We ran DFT (r2SCAN) on TiPd3Zn2 in P4/mmm and found that its μ_0M_s is 0.10 T and its spin polarization ratio at the Fermi level is 26 %.
We ran r2SCAN+rVV10 on AuPSe in Pca21 and found that its monolayer electron affinity is 4.12 eV, its vertical distance between the top and bottom atoms of a layer is 1.66 angstrom, its interlayer distance in the bulk crystal is 3.98 angstrom and its shortest interlayer contact is 3.33 angstrom.
When Ge$_2$MgZr$_2$ in P4/mbm is calculated with DFT (r2SCAN), the plasma energy is 1.68 eV, the root mean square (RMS) electron velocity on the Fermi surface is 2.35 ×10⁵ m/s, the figure of merit ρ$_{0λ}$ is 45.1 ×10⁻¹⁶ Ω m², the minimum plasma energy ħω_p is 1.56 eV, the largest principal plasma frequency is 1.90 eV and the resistivity–mean free path product along the best axis is 34.9 ×10⁻¹⁶ Ω m².
When Gd$_6$O$_{12}$Pu in R$\bar{3}$ is calculated with DFT (r2SCAN), the magnetic moment per atom is 0.00 μ_B/atom.
We ran hybrid DFT (HSE06) on double perovskite La$_2$LiMoO$_6$ and found that its highest magnetic moment on any atom is 0.48 μ_B, its μ_0M_s is 0.09 T and its energy change from FM to the most stable non-FM ordering is 2 meV per magnetic atom.
When Cs$_2$Gd$_6$N$_2$Te$_7$ in C2/m is calculated with r2SCAN+rVV10 and PBEsol, the wavenumber of the most intense infrared band is 528 cm⁻¹, the integrated intensity of the strongest infrared absorption band is 2444 km/mol, the sum of infrared (IR) band intensities is 9022 km/mol and the highest infrared-active longitudinal optical mode frequency is 556 cm⁻¹.
When Co$_2$Cu$_2$NiPt in P4/mmm is calculated with PET-OMat-S (machine-learned potential), the mean atomic volume is 12.1 Å^3/atom.
We ran DFT (r2SCAN) on Bi$_4$Nb$_5$ in I4/m and found that its ρλ along the worst axis is 29.5 ×10⁻¹⁶ Ω m².
Experiment gives unstrained GeMgO3 (R-3) a volume of 9.67 Å³/atom (diffraction). When ilmenite-type GeMgO$_3$ (-1.5% uniaxial strain parallel to [1$\bar{1}$00]) is calculated with DFT (r2SCAN), the mean atomic volume is 9.6 Å^3/atom.
We ran SevenNet-l3i5 (machine-learned potential) on PbTe in P63/mmc (+1.6% uniaxial strain along [11-20]) and found that its frequency of the lowest Γ-point optical mode (negative values denote imaginary frequencies) is 21.08 cm⁻¹.
We ran HSE06 + SOC on the aluminum antimonide/Zn$_{0.9375}$Cd$_{0.0625}$Te heterojunction, coherently strained to (110)-oriented AlSb (remark: this method failed a lab check: barrier for electrons) and found that its CBM of Zn$_{0.9375}$Cd$_{0.0625}$Te relative to AlSb is -0.107 eV.
We ran r2SCAN+rVV10 on Li$_4$NpO$_5$ in I4/m and found that its mean atomic volume is 9.6 Å^3/atom.
When Ba2InSbSe5 (Cmc21) is measured, the band gap is 1.92 eV (powder). When Ba$_2$InSbSe$_5$ in Cmc2$_1$ is calculated with DFT (r2SCAN), the calculated bandgap energy is 1.15 eV.
We ran DFT (r2SCAN) on Sm2Cu(SO4)2(TeO3)2 in P-1 and found that its electron DOS effective mass is 19 m_e, its CB effective density of states at 300 K is 2.1e+21 per cm³, its E(next same-spin CB) − E(lowest CB) is 2.08 eV, its effective hole mass for density of states calculations is 17 m_e, its effective density of states for holes at T = 300 K is 1.8e+21 per cm³ and its ΔE to next VB (same spin) is 0.24 eV.
We ran DFT (r2SCAN) on AgAuS$_4$(102) surface in P2/c (terminated by 2 S, with AgAu beneath) and found that its average surface stress (f$_{xx}$ + f$_{yy}$)/2 (positive in tension) is 0.3 N/m.
When NbVPd2 in P4/mmm is calculated with r2SCAN + SOC, the μ$_{orb}$ of V (spins ∥ c) is -0.027 μ_B and the orbital contribution to the V magnetic moment with spins oriented along the a axis is -0.017 μ_B.
When Sc$_2$Pt in contact with AlGaAs$_2$(001) is calculated with DFT (r2SCAN), the interfacial energy is -0.25 J/m².
When CmHBr2 in P63/mmc is calculated with r2SCAN+rVV10, the per-axis r.m.s. atomic displacement of Cm at T = 0 K is 0.030 angstrom, the rms atomic displacement of hydrogen per Cartesian direction at 0 K is 0.131 angstrom and the rms atomic displacement of bromine per Cartesian direction at 0 K is 0.045 angstrom.
When a silver-on-calcium antisite defect (AgCa) in AgBiCa in P6$_3$mc is calculated with r2SCAN+rVV10 with HSE06 band edges, the transition level ε(0/1-) measured from the VBM is 0.00 eV and the transition level ε(0/1-) measured down from the CBM is 0.12 eV.
When As$_2$FeMn$_2$ in Ibam is calculated with DFT (r2SCAN), the ρλ along the worst axis is 64.3 ×10⁻¹⁶ Ω m² and the spin polarization P of the electric current is 80 %.
We ran r2SCAN with HSE06 band edges on phosphorus substituting for silicon (PSi) in BaN$_{10}$Si$_7$ in Pc (Wyck. 2a, frac. coords. 0.42 0.03 0.34) and found that its transition level ε(1+/1-) measured from the VBM is 3.77 eV and its transition level ε(1+/1-) measured down from the CBM is 1.50 eV.
When Co$_3$Ni$_2$Pt(001) surface in C2 (slab: large) is calculated with RPBE, the E$_{ads}$(O) from RPBE is 0.96 eV.
We ran DFT (r2SCAN) on CuLiPuSe$_3$ in Cmcm and found that its magnitude of the Cu quadrupole coupling constant is 1.14 MHz and its highest nuclear quadrupole resonance frequency of copper is 0.577 MHz.
When BaMgPd in P4/nmm is calculated with DFT (r2SCAN), the real part of the relative permittivity at 633 nm is -5.3 and the ε″(633 nm) is 10.